Computed values

| crystal | symmetry | system | theory | remark | result | expt. |
|---|---|---|---|---|---|---|
| Co2 Nb1 O9 Sr3 | C2 | - | r2SCAN+U and HSE06 | signs depend on the cell's orientation | piezoelectric strain coefficient d34 72.6 pC/N; piezoelectric strain coefficient d36 74.6 pC/N | - |
| Al2 Ca1 O6 Si1 | Cc | Si vacancy (V_Si) | r2SCAN with HSE06 band edges | further charges may be stable | zero-phonon line (ZPL) for electron capture at q = -2 3.63 eV; relaxation energy E_rel (electron capture, initial charge -2) 1.22 eV; mean energy of the phonons coupled to electron capture by a center of charge -2 62 meV; lower limit of the Huang-Rhys parameter for electron capture at q = -2 19.6; classical electron capture barrier for charge state -2 1.20 eV; luminescence band maximum for radiative capture of an electron by the defect with charge -2 2.42 eV | - |
| Ba3 In2 P4 | C2/c | - | r2SCAN + spin-orbit coupling | - | intrinsic Seebeck coefficient along the direction of highest electrical conductivity at 900 K 414 uV/K; S (undoped, second-best conducting axis, 900 K) -422 uV/K; intrinsic Seebeck coefficient along the least conductive principal axis at 900 K -75 uV/K | - |
| LiAlSi2O6·H2O | P1 | - | r2SCAN | - | stiffness matrix element C11 115 GPa; stiffness matrix element C12 20.4 GPa; stiffness matrix element C13 28.6 GPa; stiffness matrix element C22 125 GPa; stiffness matrix element C23 43.6 GPa; stiffness matrix element C33 99.8 GPa | - |
| B2 O6 Rh1 Sr1 | R3̄ | - | r2SCAN | - | resistivity × MFP, worst axis 219 ×10⁻¹⁶ Ω m²; transport spin polarization Pt -100 % | - |
| As1 Cl3 F6 S1 | P2₁2₁2₁ | - | r2SCAN+rVV10 | - | volume 17.5 Å^3/atom | - |
| C1 Co3 Ta3 | Fd3̄m | - | PBEsol+DMFT at 600 K with a fixed double counting | - | spectral weight on magnetic ions normalised to the total at the poorer edge of the DMFT energy gap, assigned 0 if there is no gap or a broad band sets it 0.00 % | - |
| Ga1 Ir1 Zn4 | C2/c | - | r2SCAN | - | resistivity × MFP, worst axis 41.7 ×10⁻¹⁶ Ω m² | - |
| Br2 Cd1 Ga2 I2 | C2/m | - | HSE06 | - | computed energy band gap 2.55 eV | - |
| La2 O6 Pt1 Zn1 | P2₁/c | Pt vacancy (V_Pt) | r2SCAN with HSE06 band edges | further charges may be stable | E(0/+2) - E_VBM 0.31 eV; E_CBM - E(0/+2) 3.04 eV; E(-3/0) - E_VBM 0.80 eV; E_CBM - E(-3/0) 2.55 eV; E(-4/-3) - E_VBM 0.88 eV; E_CBM - E(-4/-3) 2.46 eV | - |
| SrS₂ (strontium disulfide) | I4/mcm | - | r2SCAN | without LO-TO splitting | maximum zone-center phonon frequency (no LO-TO splitting) 485 cm-1 | SrS2 (C2/c): highest zone-centre phonon 474 cm⁻¹ (nanostructure, Raman) |
| B2 Ca1 O8 Si2 | Pnma | at 300 K | r2SCAN | - | third-order force as a percentage of the second-order force for classical thermal displacements 12; four-phonon share of heat-carrying phonon scattering in per cent 7; wave-like tunneling share of κL in percent 9 | - |
| N3 V1 W2 | R32 | - | PET-MAD-S 1.6 (machine-learned potential) | - | volume 9.7 Å^3/atom | - |
| C₇H₁₀O₆ | P2₁ | - | r2SCAN+rVV10 | - | stiffness matrix element C46 2.1 GPa | - |
| Cu4TiTe4 | I-42m | at 300 K | r2SCAN | - | 50% thermal conductivity accumulation frequency 29 cm-1; 90% thermal conductivity accumulation frequency 62 cm-1 | - |
| Ba3 Gd2 O7 | I4/mmm | - | r2SCAN | - | T_ord (mean field) 386 K; Curie–Weiss temperature 386 K; spin-wave bandwidth 58 meV | - |